{"formula": "InPt5Si", "sg": "P4/mmm", "xc": "r2SCAN", "bare intraband plasma frequency ħω_p [eV]": 4.62, "lowest bare plasma energy over all polarisations [eV]": 4.29, "first (lowest) plasmon energy [eV]": 17.59, "−ε_1/ε_2 at 633 nm": 0.07, "solar absorptance of an opaque sample [%]": 38, "luminous transmittance of a 10 nm thick film [%]": 18}
{"formula": "ZrCs2Ge3O9", "sg": "P63/m", "xc": "r²SCAN shifted to the HSE06 gap", "direct optical absorption onset E_onset at 1 μm⁻¹ [eV]": 6.12, "theoretical optical absorption onset relative to E_g [eV]": 0.47, "direct optical absorption onset E_onset at 10 μm⁻¹ [eV]": 6.68, "α_dir(589 nm) [per μm]": 0.00, "ideal PCE at 0.5 μm absorber thickness (direct transitions only) [%]": 0.0}
{"formula": "tetragonal NbYO4", "case": "conduction electrons", "xc": "HSE06 + spin-orbit coupling", "thermoelectric power (TEP) at 600 K with doping of 1e+18 per cubic centimetre [uV/K]": -793, "thermoelectric power (TEP) at 600 K with doping of 1e+19 per cubic centimetre [uV/K]": -594, "thermoelectric power (TEP) at 600 K with doping of 1e+20 per cubic centimetre [uV/K]": -396, "thermoelectric power (TEP) at 600 K with doping of 1e+21 per cubic centimetre [uV/K]": -200}
{"formula": "PbCa2Ba", "sg": "Cmcm", "xc": "r2SCAN", "D(E) averaged from about 0.2 eV below to about 0.2 eV above E_F [states/eV per atom]": 0.353, "Voigt–Reuss–Hill shear modulus [GPa]": 12.20, "Young's modulus (Voigt–Reuss–Hill average) [GPa]": 30.69, "VRH Poisson's ratio": 0.258, "longitudinal sound speed in the polycrystalline material [km/s]": 2.938, "S-wave velocity of the polycrystalline material [km/s]": 1.677}
{"formula": "ZnAs", "sg": "Pbca", "xc": "r²SCAN + spin-orbit coupling", "remark": "The undoped crystal's own electrons and holes change the coefficient by 10 μV/K or more up to 10¹⁸ per cm³ at 600 K and up to 10¹⁹ at 900 K, and the second set's often at heavier doping and lower temperature too. Those values hang on the gap, and on giving electrons and holes the same relaxation time. r2SCAN usually makes a gap too narrow. HSE06 gives these bands a gap of 0.90 eV", "intrinsic σ/τ at 300 K [×10¹⁸ per Ω m s]": 2.1e-05, "intrinsic σ/τ at 600 K [×10¹⁸ per Ω m s]": 0.022, "intrinsic σ/τ at 900 K [×10¹⁸ per Ω m s]": 0.29}
{"formula": "LiNaB4O7", "sg": "Fdd2", "xc": "r2SCAN", "electron–LO-phonon coupling constant α_e": 2.78, "electron polaron binding energy E_p [meV]": 220, "electron-polaron mass m_pol [m₀]": 1.1, "hole Fröhlich parameter α_h": 9.43, "mean LO phonon frequency ω_LO [meV]": 76}
{"formula": "calcite-type GaBO3", "sg": "R-3c", "xc": "r2SCAN", "in-plane (ab) hole effective mass [m₀]": 2.1, "m*_h,∥c [m₀]": 3.4}
{"formula": "P-3m1 SiTe2(0001) on P63/mmc GaS(0001)", "xc": "r²SCAN+rVV10 with HSE06 band edges", "remark": "this method failed a lab check: a barrier's change between two metals on one substrate", "n-type barrier height [eV]": 1.10, "p-type barrier height [eV]": 1.18}
{"formula": "Cu2Ni3Ir", "sg": "P-3m1", "xc": "PET-OMat-S (machine-learned potential)", "lowest optical phonon frequency at Γ (imaginary shown as negative) [cm-1]": 89.68}
{"formula": "U3MnRb2O11", "sg": "R-3c", "xc": "r²SCAN+U", "Curie transition temperature [K]": 8.7, "T_MF [K]": 12, "paramagnetic Curie temperature θ_p [K]": 12, "bandwidth of spin-wave excitations [meV]": 2.4, "magnon stiffness [meV Å²]": 8.4, "exchange constant A [pJ/m]": 0.06}
{"formula": "bcc In", "lab value": "In (face-centred tetragonal, I4/mmm): density = 7.3 g/cm³ (293.2 K)", "xc": "r2SCAN", "remark": "elastically unstable", "density [g/cm3]": 7.16}
{"formula": "HfZr2N", "sg": "Immm", "case": "(010) surface, 6.6 Å film", "xc": "r2SCAN", "surface energy per unit area [J m⁻²]": 1.81}
{"formula": "film of Nb4O5(201) on BeS(111)B, fit 2", "xc": "r²SCAN+rVV10", "shortest film–substrate distance [Å]": 1.52}
{"formula": "Ge2P2S6", "sg": "Pc", "case": "mobile holes (h⁺)", "xc": "r²SCAN + spin-orbit coupling", "thermoelectric power (TEP) at 900 K with doping of 1e+18 per cubic centimetre [uV/K]": 747, "thermoelectric power (TEP) at 900 K with doping of 1e+19 per cubic centimetre [uV/K]": 549, "thermoelectric power (TEP) at 900 K with doping of 1e+20 per cubic centimetre [uV/K]": 352, "thermoelectric power (TEP) at 900 K with doping of 1e+21 per cubic centimetre [uV/K]": 159}
{"formula": "AlScN2", "sg": "P3m1", "case": "-0.75% axial strain in the [11-20] direction", "xc": "OFR2", "volume [Å3/atom]": 12.3}
{"formula": "rock-salt ScN", "lab value": "volume = 10.94 Å³/atom (diffraction)", "xc": "LAK", "volume [Å3/atom]": 11.7}
{"formula": "ZrAgZn", "sg": "P-6m2", "xc": "r2SCAN", "bare intraband plasma frequency ħω_p [eV]": 4.56, "lowest bare plasma energy over all polarisations [eV]": 2.74, "first (lowest) plasmon energy [eV]": 13.26, "−ε_1/ε_2 at 633 nm": 0.49, "solar absorptance of an opaque sample [%]": 37, "luminous transmittance of a 10 nm thick film [%]": 19}
{"formula": "AuHfSc2N", "sg": "P4/mmm", "xc": "r2SCAN", "PDOS(E_F) of scandium 3d orbitals per eV per atom of Sc": 0.50, "PDOS(E_F) of hafnium 5d orbitals per eV per atom of Hf": 0.51, "PDOS(E_F) of gold 5d orbitals per eV per atom of Au": 0.092, "PDOS(E_F) of nitrogen 2p orbitals per eV per atom of N": 0.016}
{"formula": "Hf2CN4", "sg": "P-3m1", "xc": "PBEsol", "elastic Debye temperature θ_D [K]": 293.4}
{"formula": "BiCa2F", "sg": "P21/c", "case": "mobile holes (h⁺)", "xc": "r²SCAN + spin-orbit coupling", "remark": "The undoped crystal's own electrons and holes change the coefficient by 10 μV/K or more up to 10¹⁸ per cm³ at 900 K, and the second set's often at heavier doping and lower temperature too. Those values hang on the gap, and on giving electrons and holes the same relaxation time. r2SCAN usually makes a gap too narrow", "thermoelectric power (TEP) at 300 K with doping of 1e+18 per cubic centimetre [uV/K]": 433, "thermoelectric power (TEP) at 300 K with doping of 1e+19 per cubic centimetre [uV/K]": 243, "thermoelectric power (TEP) at 300 K with doping of 1e+20 per cubic centimetre [uV/K]": 85, "thermoelectric power (TEP) at 300 K with doping of 1e+21 per cubic centimetre [uV/K]": 30}
{"formula": "Sn2Cu2YBa", "sg": "P-3m1", "xc": "vdW-DF-cx", "theoretical bandgap [eV]": 0.00}
{"formula": "Li3Mg", "sg": "Pm-3m", "xc": "MVS", "D(E) averaged from about 0.2 eV below to about 0.2 eV above E_F [states/eV per atom]": 0.408}
{"formula": "IrSbSe", "sg": "Pca21", "case": "antimony-121 Mössbauer spectra", "xc": "r2SCAN", "antimony isomer shift referenced to InSb [mm/s]": 0.48, "Sb quadrupole coupling constant [mm/s]": -16.67, "electric field gradient V_zz at Sb [×10²¹ V/m²]": 38.0, "asymmetry parameter η of the Sb EFG tensor": 0.04}
{"formula": "ZnHf2Si", "sg": "P21/m", "xc": "r2SCAN", "volume [Å3/atom]": 17.6}